## zinc blende mercury(II) selenide (F4̄3m, No. 216), (110) plane strained biaxially by +1%
DFT (r2SCAN) results
remark: without LO-TO splitting
highest Γ-point phonon frequency: 114 1/cm
measured: unstrained HgSe (F-43m): highest zone-centre phonon 132 cm⁻¹ (far-infrared reflectivity)

## MoPt2SeS4Te (P1)
DFT (r2SCAN) results
remark: doubtful: it includes the strain energy of another functional's geometry
ΔE_mix vs. Cm MoPt₂Se₅Te and Cm MoPt₂S₅Te: -4.224 meV per atom

## amorphous Sb₄₉As₅Se₃₀Te₁₆
r²SCAN+rVV10 results
remark: a learned potential made the glass
mass density (ρ): 5.595 g cm⁻³
tensile modulus: 22.196 GPa
average coordination number Z: 2.737
bond length (mean): 2.763 angstrom
ΔE_f: -0.058 eV per atom

## cubic CrF₆KRb₂
hybrid DFT (HSE06) results
calculated bandgap energy: 6.0 eV

## HgUO2(TeO3)2 (C2/m)
r²SCAN+rVV10 results
calculated bandgap energy: 2.3 eV

## Na₂O₄Pd₃ (Immm, No. 71), (001) face, top layer Na, then 2 O
DFT (r2SCAN) results
remark: The ionisation energy lies outside the usual range, so it may be wrong
mean tensile surface stress (τ_11 + τ_22)/2: 0.0 N/m

## GeSi7 (R3m)
DFT (r2SCAN) results
a-axis lattice constant: 3.867 angstrom
unit-cell edge length c: 37.88 angstrom
calculated density: 2.733 g cm⁻³
average nearest-neighbor distance: 2.360 angstrom

## AgF₅Pd (Immm, No. 71)
DFT (r2SCAN) results
J_s: 0.035 T
spin polarisation P(E_F): -50 %

## Ba₃In₂Sn₂ (Immm, No. 71)
DFT (r2SCAN) results
mean Ba Bader volume: 33.0 Å^3
mean In Bader volume: 35.6 Å^3
mean Sn Bader volume: 49.6 Å^3

## NNi₂Si₂Sr (I4/mmm, No. 139), (001) face, nonmagnetic calculation
DFT (r2SCAN) results
surface formation energy: 1.5 J/m^2

## GaN₆Sc₅ (Pmmm, No. 47)
AM05 results
remark: doubtful: it includes the strain energy of another functional's geometry
ΔH_f: -1.8 eV per atom

## AgCu₃ (Pmma, No. 51)
DFT (r2SCAN) results
mean Cu Bader volume: 12.0 Å^3
mean Ag Bader volume: 15.8 Å^3

## NPtTiZr₂ (P4/mmm, No. 123)
DFT (r2SCAN) results
modulus of the Ti atomic spin moment with SO coupling: 0.33 μ_B
net μ_spin (SOC): 0.70 μB per formula unit

## Al₃Cu₂Rh (P3̄m1, No. 164), (112̄0) face, 4.2 Å thick film
hybrid DFT (HSE06) results
electron work function: 4.8 eV

## BiNaSe₃Sr (P2₁/m, No. 11)
r²SCAN+rVV10 results
mean atoms-in-molecules (AIM) charge on Na: 0.86 e
mean atoms-in-molecules (AIM) charge on Sr: 1.49 e
mean atoms-in-molecules (AIM) charge on Bi: 1.18 e
mean atoms-in-molecules (AIM) charge on Se: -1.17 e

## YbMnO₃ (ytterbium manganite) (Pnma, No. 62)
hybrid DFT (HSE06) results
site magnetic moment (max.): 3.29 μ_B
J_s: 1.05 T
measured: YbMnO3 (hexagonal manganite, P63cm): ordered moment 3.41 μB (single crystal, for Mn, 13 K, single-crystal neutron diffraction)